[r²SCAN] SrAuSb in #187, ε = +1.6% along [11-20], all other strain components zero: lowest optical phonon frequency at Γ (imaginary shown as negative) = 33.69 cm^-1
[HSE12+SOC] CaCuPtGe2 in #119, (100) facet, slab thickness = 4.2 Å: density of states N(E) averaged over approximately E_F ± 0.2 eV = 0.304 states/eV per atom
[r²SCAN+rVV10] glassy Hf-Sc-O-N (cation ratio Hf:Sc = 85:15, N/(N+O) = 0.5) (remark: a learned potential made the glass): Cahill–Pohl κ_min at 300 K = 0.92 W/(m K), Cahill-Pohl minimum thermal conductivity at high temperature = 1.0 W/(m K), speed of sound (longitudinal) = 4.98 km/s, transverse sound speed c_T = 2.56 km/s
[r²SCAN] Ta8O13(SO4)8 in #148: E_hull = 0.0 meV/atom, cohesive energy (E_coh) = 5.62 eV atom⁻¹, ρ = 4.89 g/cc, energy of formation including the spin-orbit interaction = -2.088 eV atom⁻¹
[PBEsol + SOC] ScZrSnC in #186: ħω_p,a = 4.4 eV, plasma energy along the c axis = 1.0 eV
[PBE+U] BaMn2As2 in I4/mmm: spin magnetic moment of Mn = 4.33 Bohr magnetons; vs experiment: ordered moment 3.88 μB (tetragonal ThCr2Si2-type, for Mn, 10 K, neutron powder diffraction)
[r²SCAN+rVV10] C6H6LiNO4 in #14: energy cost of exfoliation per unit area (ΔE_exf) = 28.8 meV/Å^2, E_exf per atom = 31 meV/atom, monolayer ionization potential = 6.28 eV, electron affinity of an isolated layer = 3.25 eV, vertical distance between the top and bottom atoms of a layer = 7.99 Å
[PET-OMat-S (machine-learned potential)] monoclinic Ba2BiTaO6, Ta-site Ru, on 1 of 4 sublattice sites: substitution energy E_sub = 7.18 eV
[r²SCAN+rVV10] Hg2InBi5 in #8: theoretical VBM–CBM gap = 0.00 eV
[r²SCAN] TbIr3B2 in P6/mmm: energy below which phonons contribute half of the electrical resistivity at 77 K = 6.7 meV
[HSE06] Na4US5 in I4/m: theoretical direct gap E_g^dir = 2.13 eV, theoretical band gap with SOC = 1.70 eV, theoretical minimum vertical band gap in the presence of SOC = 1.77 eV
[r²SCAN+rVV10] Na2RaP2 in I4/mmm: volume = 25.3 Å^3/atom
[r²SCAN] Y4HfIr5 in #123: theoretical VBM–CBM gap = 0.00 eV
[PET-MAD-S 1.6 (machine-learned potential)] AgAuSn4Bi6 in #1: VRH shear modulus G = 10.34 GPa, E_VRH = 28.39 GPa, highest phonon frequency at q = 0 for the cell used in the calculation = 154.7 cm^-1, enthalpy of mixing ΔH_mix from the Cc end members AgSn2Bi3 and AuSn2Bi3 = -1.032 meV/atom, Poisson's ratio (Voigt–Reuss–Hill average) = 0.372, aggregate compressional wave velocity V_P = 2.609 km/s
[r²SCAN] Na2O2 (disodium peroxide) in #189: modulus of elasticity in shear = 35 GPa, tensile modulus = 87 GPa
[r²SCAN] LaFe2Ga3 in Cmcm: EFG tensor eigenvalue V_zz for La = -11.0 ×10²¹ V/m², asymmetry parameter of the electric field gradient at La = 0.49, magnitude of the La quadrupole coupling constant = 54.6 MHz, max. NQR freq. (La) = 11.4 MHz, EFG tensor eigenvalue V_zz for Fe = -5.54 ×10²¹ V/m², asymmetry parameter of the electric field gradient at Fe = 0.42
[r²SCAN+U] La2NiIrO6 in P-1: m_e* at 2° from [1−11] = 4.8 mₑ, m_e* at 19° from [11−1] = 7.8 mₑ, m_e* at 22° from [1−1−1] = 36 mₑ
[r²SCAN+U+rVV10] Mn(NH3)2I2 in #12: spacing between the uppermost valence band and the next one of like spin = 0.28 eV
[HSE06] Lu3B5O12 in #53, O-site C, 4g site at (0.25, 0.66, 0.25) (remark: further charges may be stable): trap level E_t − E_v (0/1-) = 2.71 eV, trap depth E_c − E_t (0/1-) = 4.46 eV, trap level E_t − E_v (1-/2-) = 4.48 eV, trap depth E_c − E_t (1-/2-) = 2.69 eV
[r²SCAN] InMo3N5 in #157: ρ = 7.83 g/cc, formation energy with respect to competing phases = 82 meV/atom, cohesive energy (E_coh) = 5.18 eV atom⁻¹, density of states at the Fermi energy = 0.11 per eV per atom
[r²SCAN] Ta2Nb4Si3C3 in #15: density of states at the Fermi level with spin-orbit coupling = 0.30 per eV per atom, binding energy per atom relative to free atoms (SOC included) = 7.03 eV atom⁻¹
[r²SCAN+rVV10] KNbSe2 in #8: formation energy = -1.17 eV atom⁻¹
[r²SCAN] CdAlB4 in #71: density of states N(E) averaged over approximately E_F ± 0.2 eV = 0.135 states/eV per atom, unscreened plasma energy averaged over polarisation directions = 7.386 eV, ρ × λ (directional average) = 11.61 10⁻¹⁶ Ω m²
[r²SCAN+rVV10] SrSnO2Br2 in #99: formation energy = -1.92 eV atom⁻¹
[HSE06] sinoite (disilicon dinitride oxide), Si-site Al adjacent to O on the N site (remark: shallow levels aren't counted): highest thermodynamically stable charge state = 1 e
[r²SCAN+rVV10 with HSE06 band edges] film of Ba3W2O9(01-12) [R-3c] on InAs(110) [F-43m]: hole barrier from Ba3W2O9 into InAs = -3.09 eV, electron barrier from InAs into Ba3W2O9 = 1.55 eV
[r²SCAN] BaHf2O5 in C2/m: √⟨u²⟩ per Cartesian component for Ba at 0 K = 0.040 Å, √⟨u²⟩ per Cartesian component for Hf at 0 K = 0.028 Å, √⟨u²⟩ per Cartesian component for O at 0 K = 0.059 Å
[r²SCAN+rVV10] C28H20Cl6FeN4 in #2: elastic constant C44 = 10.8 GPa, elastic constant C55 = 6.3 GPa, elastic constant C66 = 5.3 GPa, elastic constant C14 = 1.2 GPa, elastic constant C15 = -1.4 GPa, elastic constant C16 = 0.0 GPa
[r²SCAN] K2NaPbF8 in P2/m: effective DOS N_v (T = 300 K) = 1e+21 cm^-3, spacing between the uppermost valence band and the next one of like spin = 0.00 eV, magnitude of the VBM offset between spin channels = 0.06 eV
[r²SCAN] La2Au4InGa3 in #115: width of the hyperbolic region = 0.00 eV, ⟨ε_2^inter⟩ (800–2500 nm) = 28
[r²SCAN] RbCN3O6 in #14: E_hull = 472 meV/atom, cohesive energy (E_coh) = 4.02 eV atom⁻¹, ρ = 2.66 g/cc
[r²SCAN] LaScRh in P4/nmm: absorption cross section per particle volume (C_abs/V) for a small sphere immersed in water, 400 to 700 nm = 15 μm²/μm³, absorption cross section per particle volume (C_abs/V) for a small sphere immersed in water, 700 to 1350 nm = 7.5 μm²/μm³